Computed values

Formula, Symmetry, Case, Functional, Remark, Result, measured
Tb5S7, C2/m, -, r2SCAN+rVV10, 4f moments left out, total magnetic moment per atom 0.00 Bohr magnetons per atom, -
orthorhombic Cu2GaO7SmSr2, Ima2, -, r2SCAN shifted to the HSE06 gap, 4f levels left out, "absorption threshold for vertical transitions at α = 1 μm⁻¹ 3.36 eV; calculated E_onset − E_g 0.63 eV; absorption threshold for vertical transitions at α = 10 μm⁻¹ 3.49 eV; linear absorption coefficient (direct transitions, 589 nm) 0.00 per μm; maximum theoretical PV efficiency for a 0.5-micrometer-thick absorber (direct absorption only) 1.5 %", -
CdMgTe3Zn, -, "film with its surfaces parallel to the (010) planes, film thickness ~9 Å, plane indexed on the ordered lattice, Se replacing the outermost Te atoms", HSE06, -, E_vac − E_VBM 6.13 eV, -
monoclinic Hf3SbTa, C2/m, Mössbauer signal from 121Sb nuclei, r2SCAN, -, "δ_IS (Sb, rel. to InSb) 2.25 mm/s; nuclear quadrupole coupling constant of antimony -4.64 mm/s; principal EFG component V_zz at the Sb site 10.6 ×10²¹ V/m²; asymmetry parameter η of the Sb EFG tensor 0.10", -
YbRhO3, Cmcm, -, r2SCAN, -, principal EFG component V_zz at the Rh site -8.79 ×10²¹ V/m²; asymmetry parameter η of the Rh EFG tensor 0.25, -
monoclinic AuBi3S5, C2/m, -, r2SCAN+rVV10, -, band gap pressure coefficient -43.4 meV/GPa; calculated ∂E_g/∂(ln V) 1.99 eV; calculated derivative of the smallest direct gap with respect to ln V 1.99 eV; bulk modulus 45.8 GPa, -
orthorhombic AlMo2, Cmcm, -, r2SCAN, -, mass per unit volume 7.878 g/cm3; average nearest-neighbor distance 2.662 Å; a-axis length 4.468 Å; lattice constant b 9.162 Å; unit-cell edge length c 4.508 Å; d_avg (Mo site to first-shell neighbours) 2.827 Å, -
orthorhombic Al12FeV, Amm2, -, r2SCAN, -, principal EFG component V_zz at the V site -0.47 ×10²¹ V/m²; asymmetry parameter η of the V EFG tensor 0.87; unsigned quadrupole coupling constant (QCC) of V 0.588 MHz; V NQR frequency ν_NQR (highest line) 0.116 MHz; principal EFG component V_zz at the Fe site -3.22 ×10²¹ V/m²; asymmetry parameter η of the Fe EFG tensor 0.24, -
triclinic Cl8Cu2KV, P-1, -, r2SCAN+rVV10, -, 3p orbital population per K atom (occupied states) 6.0; mean energy of the filled potassium 3p states measured from the valence band edge -12.81 eV; 3d orbital population per Cu atom (occupied states) 9.5; mean energy of the filled copper 3d states measured from the valence band edge -1.66 eV; 3d orbital population per V atom (occupied states) 3.4; mean energy of the filled vanadium 3d states measured from the valence band edge -3.18 eV, -
monoclinic copper chromium selenophosphate (CuCrP2Se6), C2, -, r2SCAN, -, V/N 23.3 Å3/atom, -
chromium disilicide (10-10)/potassium chloride (110) stack, -, -, r2SCAN+rVV10, -, smallest cross-interface atomic separation 2.32 Å, -
silver(111)/thallium antimony telluride (0001) stack, -, -, r2SCAN+rVV10, this method failed a lab check: work of separation, work of separation (WoS) 0.613 J/m2, -
orthorhombic In2LaNiSi, Imm2, in the LaPdIn2Si lattice, MACE-MPA-0 (machine-learned potential), -, lowest optical-branch frequency at the BZ center (negative for an imaginary mode) -40.66 1/cm, -
PtS, P42/mmc, -0.5% uniaxial strain along [100], CHGNet 0.3.0 (machine-learned potential), -, V/N 19.2 Å3/atom, unstrained PtS (P42/mmc): volume = 18.36 Å³/atom (diffraction)
amorphous Hf77Al15Zr8 oxynitride with 42% N, -, -, r2SCAN+rVV10, a learned potential made the glass, average Al Born effective charge Z* 2.96 e; average Hf Born effective charge Z* 4.82 e; average N Born effective charge Z* -3.22 e; average O Born effective charge Z* -2.62 e; average Zr Born effective charge Z* 5.12 e, -
MgHgTe2, I-42d, -, HSE06, -, calculated E_g (direct) 1.63 eV, -